Simulation summary

[PET-OMat-S (machine-learned potential)] Re4TiSc (F-43m, no. 216): volume = 16.9 Å³/atom
[HSE12] Li2InAlTe4 (I-4): volume = 31.4 Å³/atom
[EAM (force field)] Cu2Pt5Pd (I4/mmm, no. 139): volume = 13.9 Å³/atom
[HSE] AlGa2B2Sb5 (R3m, no. 160): volume = 24.4 Å³/atom
[r²SCAN+U] Ca2AgNi2As3O12 (C2/c, no. 15): volume = 12.4 Å³/atom
[GGA-PBEsol] Pb3SSe2 (P-3m1, no. 164), biaxial ε∥ = +1.5%, (0001) plane: volume = 27.7 Å³/atom
[r²SCAN] Zn3V4Y2N3 (C2/c, no. 15): volume = 13.5 Å³/atom
[HSE06+D3] ZnSiSb2 (I-42d, no. 122): volume = 26.3 Å³/atom
[DFT-LDA] Ga2InNAs2 (Cm, no. 8): volume = 19.4 Å³/atom
[r²SCAN] EuOHCl (P63mc, no. 186): volume = 18.0 Å³/atom
[r²SCAN] langasite-type TaGa3Ca3Si2O14: volume = 12.3 Å³/atom [experiment: volume = 12.34 Å³/atom (293 K, diffraction)]
[PET-MAD-S 1.6 (machine-learned potential)] CsSbCl6 (R-3m, no. 166): volume = 33.2 Å³/atom
[HSE] Na3Ag3Sb2 (R-3m): volume = 26.5 Å³/atom
[HSE] Ti2Sn (P63/mmc): volume = 17.9 Å³/atom [experiment: volume = 17.81 Å³/atom (diffraction)]
[r²SCAN+rVV10] C10H14CoN2O10P2 (P21/c, no. 14): volume = 9.7 Å³/atom
[r²SCAN] NbO (P4/nmm, no. 129): volume = 11.6 Å³/atom [experiment: NbO (Pm-3m): volume = 12.44 Å³/atom (diffraction)]
[BEEF-vdW] Ba3In2O6 (I4/mmm), +1% biaxial strain in the (110) plane: volume = 18.4 Å³/atom [experiment: unstrained Ba3In2O6 (I4/mmm): volume = 17.33 Å³/atom (diffraction)]
[r²SCAN+rVV10] PuKRbBr6 (P-31c, no. 163): volume = 39.8 Å³/atom
[r²SCAN+rVV10] Ti3AuSb5 (P-1): volume = 20.9 Å³/atom
[DFT-LDA] TaMnO2F4 (P4/mmm), 1 + 1 superlattice: volume = 14.0 Å³/atom
[PET-OMAD-S+D3(BJ) (machine-learned potential)] CBr3F (Pnma, no. 62), P = 3 GPa: volume = 20.5 Å³/atom
[r²SCAN] BiHgSrK (F-43m, no. 216): volume = 34.4 Å³/atom
[r²SCAN] RuZn2La3Sr3O12 (Cm, no. 8): volume = 13.9 Å³/atom
[MS1] BiSb3O8 (C2, no. 5), biaxial ε∥ = +1%, (001) plane: volume = 13.4 Å³/atom
[r²SCAN] Li3Ti3Ta5Co8Si8 (Amm2): volume = 13.3 Å³/atom
[r²SCAN] C15 CaAl2 (Fd-3m): volume = 21.2 Å³/atom [experiment: volume = 21.49 Å³/atom (diffraction)]
[non-SCC DFTB (tight binding)] orthorhombic tridymite (SiO2) (C2221): volume = 13.9 Å³/atom [experiment: volume = 15.08 Å³/atom (diffraction)]
[DFT-LDA] Ta2CuSb3 (P-4m2, no. 115): volume = 19.0 Å³/atom
[HSE] Ca2MgS3 (Immm): volume = 21.3 Å³/atom
[HSE] Ag2CaBaAs2 (P-3m1, no. 164), under uniaxial strain of +1.5% in the [11-20] direction: volume = 25.2 Å³/atom
[r²SCAN+rVV10] AuLaBaS3 (Cmcm, no. 63): volume = 25.6 Å³/atom
[r²SCAN] Li4GaRhO6 (C2): volume = 8.8 Å³/atom